- Co<sub>11</sub>Ni<sub>2</sub>In (No. 129): r²SCAN atomic volume 11.9 A^3/atom
- copper monotelluride (CuTe) (No. 136): r²SCAN atomic volume 25.2 A^3/atom; vs experiment: CuTe (Pmmn): volume 22.45 Å³/atom (diffraction)
- Sr<sub>2</sub>CuAgP<sub>2</sub> (No. 187): r²SCAN atomic volume 22.1 A^3/atom
- NbMnCoGa (No. 216): SG4 atomic volume 12.7 A^3/atom
- InAu<sub>3</sub>Sb (No. 59): r²SCAN atomic volume 21.4 A^3/atom
- TiTaMo2 (F-43m): EAM (force field) atomic volume 16.6 A^3/atom
- Ba2LaNbO6 (Pn-3): r²SCAN atomic volume 16.3 A^3/atom; vs experiment: Ba2LaNbO6 (C2/m): volume 16.10 Å³/atom (diffraction)
- InGaAl₂N₄ (R-3m, No. 166), 10 GPa: r²SCAN atomic volume 9.3 A^3/atom
- KNiUTe3 (Cmcm): r2SCAN+rVV10 atomic volume 30.9 A^3/atom
- Sc<sub>4</sub>Pt<sub>3</sub>Zn (No. 123), (001) plane strained biaxially by +0.8%: PET-OMat-S (machine-learned potential) atomic volume 18.3 A^3/atom
- BaMgZn (No. 12): r²SCAN atomic volume 32.1 A^3/atom
- CoGe2 (Cmce), +1% uniaxial strain along [100]: CHGNet 0.3.0 (machine-learned potential) atomic volume 14.7 A^3/atom
- Ca<sub>2</sub>OsBiO<sub>6</sub> (No. 148), (0001) plane strained biaxially by -2%: r²SCAN atomic volume 13.6 A^3/atom
- Y2MnRe3Al4C2 (Fmmm): MACE-MPA-0 (machine-learned potential) atomic volume 15.4 A^3/atom
- Ba<sub>7</sub>SbS<sub>5</sub> (No. 63): r2SCAN+rVV10 atomic volume 35.5 A^3/atom
- PtIn2Se5 (R-3m): r2SCAN+rVV10 atomic volume 25.6 A^3/atom
- Nb<sub>15</sub>V (No. 65): PET-OMat-S (machine-learned potential) atomic volume 18.0 A^3/atom
- TaMo8 (I4/mmm), +1% biaxial strain in the (100) plane: r²SCAN atomic volume 16.1 A^3/atom
- Sc<sub>2</sub>Mg<sub>3</sub>Ga<sub>3</sub> (No. 6): r²SCAN atomic volume 19.0 A^3/atom
- Cs<sub>2</sub>NaSn<sub>3</sub>Sb<sub>3</sub> (No. 156): r2SCAN+rVV10 atomic volume 37.6 A^3/atom
- TlInTi<sub>2</sub>O<sub>7</sub> (No. 5): r²SCAN atomic volume 14.1 A^3/atom
- Cu<sub>2</sub>HgGeSeS<sub>3</sub> (No. 8): r2SCAN+rVV10 atomic volume 20.4 A^3/atom
- SiSe<sub>4</sub> (No. 45): r2SCAN+rVV10 atomic volume 29.1 A^3/atom
- olivine-type cadmium orthogermanate: PBEsol atomic volume 13.7 A^3/atom; vs experiment: volume 13.54 Å³/atom (diffraction)